Simulation summary

crystal, space group, system, experiment, method, result
Cs3LaI4Br2, P-4, -, -, r2SCAN+rVV10, enthalpy of formation -1.9 eV per atom
ScGaO2(OH)2, No. 6, -, -, r2SCAN+rVV10, enthalpy of formation -2.2 eV per atom
PtCu3, No. 47, -, -, RPBE, density of states within about 0.2 eV of the Fermi energy 0.369 states/eV per atom; mean Fermi speed 6.498 10⁵ m/s
TaVC2, P-6m2, on the lattice of TaNbC2, -, DFT (PBEsol), mean Fermi speed 2.642 10⁵ m/s; spin polarisation in the vicinity of the Fermi level 3.27 %; maximum site-projected spin moment 0.535 μB; direction-averaged Drude plasma frequency 4.125 eV; ab-plane unscreened plasma frequency 4.558 eV; ω_p ∥ c 3.080 eV
ordered Ba0.5Sr0.5Sn2As2, No. 187, spin polarization neglected, -, r2SCAN meta-GGA, ρ 5.75 g/cm³; cohesive energy 3.44 eV per atom; total DOS at the Fermi energy 0.02 per eV per atom
LuGaC, No. 63, -, -, r2SCAN meta-GGA, ρ 9.47 g/cm³; energy above the convex hull of competing phases 48 meV atom⁻¹; cohesive energy 5.40 eV per atom; total DOS at the Fermi energy 0.12 per eV per atom
2H-SiC, No. 186, ε_biax = -2.25% in the (10-10) plane, unstrained SiC (P63mc): volume 10.34 Å³/atom (diffraction), PET-OMat-S+D3(BJ) (machine-learned potential), average volume per atom 10 Å3/atom
RbCu2TaS4, No. 40, -, -, "an independent-particle absorption spectrum (r2SCAN, shifted to HSE06's gap)", optical anisotropy Δn (589 nm) 0.131; n(589 nm) 2.40; calculated absorption onset relative to the band gap 0.21 eV
MoCl3, No. 193, -, -, r2SCAN+U+rVV10, magnetic energy difference ΔE = E_other − E_FM (lowest-energy other order) -144.5 meV per magnetic atom
Li2PdBi, F-43m, -, -, r2SCAN with the coupling to phonons, electronic heat capacity coefficient γ_el (r2SCAN functional) 4.60 mJ/(mol K²)
ordered Al0.25In0.75P, No. 215, -, -, PET-OMAD-S (machine-learned potential), polycrystalline shear modulus in the Voigt-Reuss-Hill approximation 31.90 GPa; modulus of elasticity (Hill average) 82.89 GPa; max. Γ phonon freq. (computed cell) 387.8 cm⁻¹; enthalpy of mixing ΔH_mix from the F-43m end members InP and AlP 8.503 meV atom⁻¹; ν_H 0.299; Vickers hardness predicted by an empirical model 4.817 GPa
Pb2MnTiO6, No. 107, -, -, r2SCAN meta-GGA, shear modulus G 60 GPa; E-modulus 151 GPa